Calculated properties

r2SCAN gives RbBaCuZrO4 in No. 129 an optical dielectric constant of 4.25, a lowest optical phonon frequency of 74 cm-1 and an ω_max(Γ) with LO–TO splitting of 790 cm-1.
LDA gives CsCl-type MgLa (uniaxial [001] strain of -1%) a calculated band gap of 0.00 eV. In experiments on unstrained MgLa (Pm-3m), the band gap is 0 eV (a metal, no gap).
PW91 gives alpha-scandium (under 3 GPa) a cell volume per atom of 23.2 Å^3/atom. Experimentally, Sc (P63/mmc) at ambient pressure has a volume of 24.81 Å³/atom (diffraction).
LDA gives tetraphosphorus pentasulfide in No. 11 (uniaxial [001] strain of +1.5%, laterally clamped) a calculated minimum direct band gap of 2.105 eV.
PBE predicts that HfSi5N8 in Pm has a hole effective mass (harmonic mean over directions) of 1.157 m₀.
PBEsol gives Th2Pd3Ge4 in No. 63 a mean linear thermal expansion coefficient at 300 K (full QHA, PBEsol) of 13.4 ppm/°C and a PBEsol thermal expansion mode cancellation ratio −α_neg/α_pos at 300 K of 0.0 %.
r2SCAN+rVV10 gives Na2PtS2 in C2/m a ρ of 5.02 g/cm3, an energy above the convex hull of competing phases of -20 meV atom⁻¹ and an atomisation energy per atom of 3.92 eV/atom.
r2SCAN gives LiSiON in No. 156 a hole effective mass in the heaviest direction of 45.28 m₀, an energy separation to the next band at the valence band maximum of 0.00 eV, a smallest vertical gap to the next band up among states near the conduction band edge of 2.48 eV and a closest approach in energy of the top valence band to the next lower band around the VBM of 0.00 eV.